Calculated properties

Within r2SCAN+U, Sr2CoO4 (P21/c) is found to have a hole effective mass at 3° from the c axis of 15 mₑ, a hole mass along the b-axis of 25 mₑ and a mh* (3° from a*) of 32 mₑ.

Within DD-r2SCANH, M-YTaO4 is found to have a calculated width of the largest electronic gap close to EF of 6.657 eV and a calculated E_gap (HOMO-LUMO) of 6.657 eV. In experiments on YTaO4 (C2/c), the band gap is 5.0 eV (transmittance).